First-principles data

Formula	Space group	System	experimental value	Method	Result
BiGaS3	Ama2	electrons	-	HSE06 + SOC	highest power factor normalised by the relaxation time at 300 K 4.9 ×10¹⁰ W/(m K² s); highest power factor normalised by the relaxation time at 600 K 11 ×10¹⁰ W/(m K² s); highest power factor normalised by the relaxation time at 900 K 17 ×10¹⁰ W/(m K² s)
NaCaTlSi	F-43m	-	-	PBEsol	E_f -0.1 eV per atom
VAuZn	Cmcm	-	-	r2SCAN	ρλ figure of merit along the worst transport axis 29.1 ×10⁻¹⁶ Ω m²
titanium monoxide	P-62m	(0001) biaxial strain, ε = -1.5%	unstrained TiO (Fm-3m): volume = 9.11 Å³/atom (diffraction)	r2SCAN	V/N 10 Å³/atom
Fr₂PoBr₄Cl₂	I4/mmm	-	-	r²SCAN+rVV10	hole eff. mass (ab plane) 1.2 m_0; effective hole mass along the crystallographic c axis 27 m_0
ScNbSi2	P21/m	-	-	r2SCAN	calculated band-gap energy 0.0 eV
Sb₂Ga₃BP₆	Pmm2	-	-	r2SCAN	softest optical mode frequency at q = 0 (negative if unstable) -42.62 cm-1
Sc₅GaSi₂	I4/mcm	-	-	r2SCAN	Fermi-level DOS projected onto Sc 3d orbitals (per eV per Sc atom) 0.74; Fermi-level DOS projected onto Ga 4s orbitals (per eV per Ga atom) 0.005; Fermi-level DOS projected onto Ga 4p orbitals (per eV per Ga atom) 0.14; Fermi-level DOS projected onto Si 3p orbitals (per eV per Si atom) 0.11